DFT results

Mg3PtCu2 [P-3m1, no. 164] | r²SCAN | maximum ρλ over the transport axes: 10.6 ×10⁻¹⁶ Ω m²
wurtsalt ZnZrN2 [P3m1, no. 156] | HSE06 | formation enthalpy: -1.02 eV per atom
KInBr3 [P-3, no. 147] | r²SCAN and r²SCAN+rVV10 | electronic dielectric constant: 3.43 | ionic dielectric constant: 3.72 | refractive index: 1.85 | birefringence magnitude: 0.090 | normal-incidence reflectivity from ε∞: 0.089 | electronic polarizability volume: 17.8 Å³ per formula unit
InSnBi2 [P4/mmm, no. 123] | r²SCAN+rVV10 | formation enthalpy: 0.14 eV per atom
Sr2Ni3AuSb4 [P-4m2, no. 115] | r²SCAN | CIELAB lightness: 68 | a* (CIELAB colour): 4 | CIE 1976 b* coordinate: 1 | CIE 1976 a,b chroma: 4
Cd2Mn2SSe3 [P1], +2.4% uniaxial strain along [001] | PBEsol+SOC | total magnetic moment per atom: 0.00 Bohr magnetons per atom
NaPu5Br12 [C2/m, no. 12] | r²SCAN+rVV10 | formation enthalpy: -1.83 eV per atom
Y3BiO6 [Cmc21] | r²SCAN shifted to the HSE06 gap | computed onset energy in excess of the band gap Eg: 0.08 eV | direct-transition absorption onset at α = 10 × 10⁴ cm⁻¹: 3.58 eV | absorption coefficient at 589 nm from direct transitions: 0.00 per μm | limiting efficiency of a 0.5-micrometre-thick solar cell based on the direct absorption spectrum: 6.6 %
ZrSn2S2Se4 [P3m1, no. 156], -1.2% [0001] uniaxial strain | LDA | ΔE vs. the undeformed cell: 0.542 meV/atom | longitudinal stress in uniaxial tension (+) or compression (−): -0.443 GPa
MgIn2Te4 [R-3m, no. 166], calculated at 300 K | r²SCAN+rVV10 | lattice thermal conductivity along the a axis: 4.7 W/m-K | κph ∥ b: 4.7 W/m-K | c-axis lattice thermal conductivity: 1.0 W/m-K
Lu4(Te4O10)(SO4)4 [P-1] | r²SCAN | energy above the ground-state hull: 0.0 meV/atom | cohesive energy Ec: 5.03 eV per atom | mass density: 5.27 g/cm3 | formation energy with SOC: -2.071 eV per atom
Pb2VO2F5 [P-1, no. 2] | r²SCAN | atomic volume: 14.4 Å^3/atom [measured: volume 14.36 Å³/atom (100 K, diffraction)]
FeCo4Al [P3m1, no. 156] | the RPA on the volume (on r²SCAN's orbitals) | V_RPA: 11.51 Å^3/atom
4H-Ge [P63/mmc], (10-11) surface, ending in Ge over Ge and Ge | r²SCAN | work function Φ: 4.74 eV [measured: Ge (phase not stated): work function 4.77 eV (single crystal, clean surface, nearly intrinsic, Kelvin contact potential)]
ZnAl2Se4 [I-42m] | r²SCAN | electric field gradient Vzz at Zn: -1.19 ×10²¹ V/m² | electric field gradient asymmetry η at the zinc nucleus: 0.00 | modulus of the zinc nuclear quadrupole coupling e²Qq/h: 3.51 MHz | highest pure quadrupole resonance frequency of zinc: 1.05 MHz | electric field gradient Vzz at Al: 0.21 ×10²¹ V/m² | electric field gradient asymmetry η at the aluminum nucleus: 0.00
Cr2OSBr2 [Pmmn] | r²SCAN+rVV10 | total magnetic moment per atom: 1.00 Bohr magnetons per atom